Computed values

r2SCAN+rVV10 predicts that R-3m RbNdO2(10-14) on P-4m2 InGaP2(100) [zincblende (110)], fit 2 has a work per unit area to separate the interface into two free surfaces of 0.687 J m⁻², a shortest interatomic distance across the interface of 2.14 Å and an interface dipole potential of -2.64 eV. r²SCAN gives orthorhombic InLaGe (space group Cmcm, no. 63) a closest In–Ge contact distance of 3.02 Å and a closest La–Ge contact distance of 3.16 Å. r2SCAN+rVV10 predicts that Ba2ZrO4(001) [I4/mmm]/CdTe(100) [F-43m] has a work per unit area to separate the interface into two free surfaces of 0.624 J m⁻², a shortest interatomic distance across the interface of 2.18 Å and an interface dipole potential of -2.35 eV. r2SCAN with HSE06 band edges predicts that interstitial As in diamond cubic Si (space group Fd-3m) has a ZPL energy for electron capture by the +1 charge state of 0.67 eV, a reorganization energy for electron capture by the q = +1 defect of 0.17 eV, an average vibrational quantum for electron capture by a centre of charge +1 of 29 meV, a lower-bound Huang-Rhys factor for capture of an electron by the defect with charge +1 of 5.8, a classical NMP barrier (e⁻ capture, initial charge state +1) of 0.37 eV and a PL peak position for radiative electron capture by the +1 charge state of 0.50 eV. r²SCAN predicts that rocksalt SrO (space group Fm-3m, no. 225) ((110) in-plane biaxial strain of -2.4%) has a V/N of 17 Å3/atom. Experimentally, unstrained SrO (Fm-3m) has a volume of 17.01 Å³/atom (diffraction). r2SCAN+rVV10 predicts that trigonal SnB2O3F2 (space group P31m, no. 157) (temperature: 600 K) has a third-order force as a percentage of the second-order force for classical thermal displacements of 17, a four-phonon scattering as a percentage of all scattering of heat-carrying phonons of 11 and a wave-like tunneling share of κ_L in percent of 8. r2SCAN+rVV10 predicts that cubic PbF3 (space group Fm-3m, no. 225) has a maximum local moment m_max of 0.21 μB, a magnetic polarization J of 0.22 T, a magnitude of the spin polarization at the Fermi level of 76 % and a FM stabilisation energy against the most favourable competing order of 18 meV per magnetic atom. r²SCAN gives monoclinic Ga3Rh2Sc2Ge (space group Cm, no. 8) a C44 of 81.7 GPa, a C55 of 66.8 GPa, a C66 of 28.3 GPa, a C15 of 0.6 GPa, a C25 of 4.0 GPa and a C35 of 1.6 GPa. PBEsol gives monoclinic Li6Pt (space group C2/m, no. 12) an a-axis lattice constant of 7.585 Å, a cell length b of 4.397 Å, a c-axis length of 7.015 Å, a theoretical density of 3.606 g/cm^3, a mean distance to the closest neighbouring atom of 2.509 Å and a mean Pt–neighbor distance (8 nearest neighbors) of 2.654 Å. rev-vdW-DF2 gives FeB-type TiSi (space group Pnma, no. 62) (sheared by +4.5% between the [010] and [001] axes) an electronic density of states near the Fermi level (within about 0.2 eV) of 0.315 states/eV per atom. PBEsol on HSE06 bands+SOC gives valence-band holes in β-InSe a conductivity effective mass m*_a (300 K) of 1.5 mₑ and a m*_cond (∥ c, 300 K) of 0.15 mₑ. r²SCAN gives orthorhombic Ti4CP2 (space group Pbam, no. 55) a G of 89.4 GPa, a Young's modulus of 226 GPa, a Poisson coefficient of 0.26, a theoretical density of 4.40 g/cm^3, a bulk modulus (K) of 157 GPa and a universal anisotropy factor A_U of 0.25. HSE06 predicts that tetragonal ordered Cs0.8Rb0.2Cl (space group I4/mmm, no. 139) has a calculated bandgap of 6.2 eV. PBEsol predicts that ZnRhTe (space group F-43m) (+2.4% biaxial strain in the (110) plane) has an average Fermi velocity of 6.093 10⁵ m/s, an E_strain of 6.388 meV per atom and a mean biaxial stress (tension positive) of 2.008 GPa. r2SCAN+rVV10 gives triclinic C19H14N4OS (space group P-1, no. 2) a calculated bandgap of 2.1 eV. r²SCAN gives Sc7Ir2Se2 (space group Imm2) a ΔH_f of -1.2 eV atom⁻¹.